Calculated properties

| crystal | space group | case | functional | remark | result | experimental value |
|---|---|---|---|---|---|---|
| ZrTeI | No. 59 | - | r2SCAN+rVV10 | - | isolated-layer ionization energy IE (work function if metallic) 4.59 eV; work function difference ΔΦ between the two faces of a free-standing layer 0.00 eV; computed band gap shift of the free-standing single layer relative to the bulk 0.00 eV; areal magnetization of an isolated monolayer 0 μB per nm²; area-normalized exfoliation energy 18.1 meV Å⁻² | - |
| Cu2InScO4 | No. 164 | - | GGA-PBE | - | Voigt–Reuss–Hill shear modulus 40.89 GPa; Young's modulus E in the Hill approximation 110.9 GPa; elastic constant C11 182.8 GPa; elastic constant C12 66.88 GPa; elastic constant C13 94.74 GPa | - |
| ZrCl2 | No. 187 | - | a calculation of masses (PBEsol's bands fitted to HSE06's, with spin-orbit coupling) | - | assured DOS mass md* for electrons from HSE06 1.89 m₀; limited density-of-states mass md for electrons with the HSE06 hybrid functional 1.89 m₀ | - |
| CsWO2N | Pbcm | - | r²SCAN | - | magnetic moment per atom 0.00 Bohr magnetons per atom | - |
| wurtzite GaN | P63mc | -2.25% biaxial strain in the (0001) plane | AM05 | - | computed band gap Eg 2.08 eV | unstrained GaN (wurtzite, P63mc): band gap 3.4 eV (optical) |
| Li4P2S6 | No. 162 | - | HSE | - | volume 17.5 Å³ per atom | Li4P2S6 (P321): volume 17.53 Å³/atom (298 K, diffraction) |
| Li2ClF | P4/mmm | - | rSCAN | doubtful | hole effective mass mh* harmonically averaged over directions 0.973 m₀ | - |
| Fe4Ta2O9 | No. 5 | - | r2SCAN+U | - | volume 11.3 Å³ per atom | - |
| chalcopyrite CdSnP2 | No. 122 | - | the RPA on the volume (on PBEsol's orbitals) | - | RPA atomic volume 25.11 Å³ per atom | - |
| Zr2BI2 | P-3m1 | - | LDA | - | volume 22.7 Å³ per atom | - |
| ZrO2 | No. 137 | neutral native zirconium interstitial, 24-atom cell, Zr-rich | PET-OMat-S (machine-learned potential) | - | E_form 3.45 eV | - |
| HoAgHgZn | F-43m | - | r²SCAN | - | D_calc 11.20 g/cm³; Fermi-level density of states 0.343 per eV per atom | - |
| SrPd3Ge2 | No. 74 | - | r²SCAN | - | D_calc 8.18 g/cm³; E_coh 4.33 eV per atom; Fermi-level density of states 0.41 per eV per atom | - |
| BaIn2Te | No. 63 | - | r2SCAN+rVV10, for the best-conducting or the mean polarisation | - | lowest plasmon excitation energy (polarization-averaged or polarized along the best-conducting direction) 10.90 eV | - |
| Li5SrSi2 | No. 166 | - | r²SCAN | - | formation enthalpy -0.25 eV per atom | - |
| Fe3CoN | No. 221 | - | GGA-PBE | - | D_calc 7.47 g/cm³; E_compound − E_competing phases 67 meV/atom; E_coh 5.03 eV per atom; Fermi-level density of states 1.05 per eV per atom | - |